Au2NiCa8 (space group C2/m, #12); r2SCAN meta-GGA; stiffness matrix element C11 51.6 GPa; stiffness matrix element C12 19.6 GPa; stiffness matrix element C13 20.6 GPa; stiffness matrix element C22 43.7 GPa; stiffness matrix element C23 22.4 GPa; stiffness matrix element C33 37.6 GPa
NbLa2AsO8 (space group I-4m2, #119); DFT (PBEsol); lowest optical phonon frequency at Γ (imaginary shown as negative) 78.34 1/cm; mean electronic dielectric constant ε∞ 3.865; static refractive index n(0) averaged over directions 1.966; ne − no 0.167
Ta2Ti2C3 (space group C2/m, #12); r2SCAN meta-GGA; Ta quadrupolar coupling constant CQ (absolute value) 1357 MHz; highest-frequency Ta NQR line 290 MHz
β-Ga2O3 (space group C2/m), Fe on Ga's site next to S on O's site; PBE0 (remark: Fe_Ga–S_O(+5) may not be converged; Fe_Ga–S_O(+4) may not be converged; the host may rearrange around Fe_Ga–S_O(+5)); charge-state transition level (5+/4+) referenced to the VBM 1.21 eV
Zr2FeSi2 (space group Immm); r2SCAN meta-GGA; maximum local spin magnetic moment μ_spin within a sphere 2.31 Bohr magnetons
Ga3Zn8Ba3 (space group C2/m, #12); r2SCAN meta-GGA; shortest Zn–Zn bond length 2.55 Å; nearest-neighbour Zn–Ga distance 2.58 Å; nearest-neighbour Ba–Ga distance 3.36 Å; nearest-neighbour Ba–Zn distance 3.37 Å
ZnNb4Ta (space group P4/mmm, #123); r2SCAN meta-GGA; electronic density of states at the Fermi level N(EF) 0.94 per eV per atom
Pd4Sm3As4 (space group Immm, #71); r2SCAN meta-GGA; mass density 9.18 g/cm^3; signed distance to the hull of all other phases (positive above) 22 meV atom⁻¹; density of states at the Fermi energy 0.28 per eV per atom
L12 Pt3Cr; AM05; local spin moment on Cr 2.59 Bohr magnetons; local spin moment on Pt 0.02 Bohr magnetons; vs observed: ordered moment 2.88 μB (for Cr, polarized neutron diffraction), ordered moment 0.27 μB (Cu3Au type, for Pt, ordered state)
Cd2Ge2AsP3 (space group C2); r2SCAN meta-GGA; energy above hull (E_hull) 3 meV atom⁻¹; cohesive energy 3.03 eV per atom; mass density 4.83 g/cm^3
MoNi3Cu4 (space group P-4m2); DFT (PBEsol); E_f 0.14 eV per atom
ordered Cd0.2Zn0.8Se (space group I-4m2, #119); r2SCAN meta-GGA (remark: signs depend on the cell's orientation); r51 Pockels coefficient 2.92 pm/V; r13 Pockels coefficient 2.72 pm/V
Pu2InCsCl8 (space group P2/m, #10); r²SCAN+U; average Bader charge of Cs 0.88 e; average Bader charge of In 0.84 e; average Bader charge of Pu 2.07 e; average Bader charge of Cl -0.73 e
R3m GeTe (11-20)/P2_1/c Ba2TiO4 (10-1); r²SCAN+rVV10; work of separation per unit area 0.85 J/m²; shortest distance across the interface 1.87 Å; interfacial dipole energy 2.08 eV
Sc4CaO6(10-1) surface (space group C2/m, #12); r2SCAN meta-GGA; surface formation energy 0.80 J/m²
Au4MnHf (space group P4/mmm, #123); r²SCAN with spin–orbit coupling; net spin magnetization 0.46 T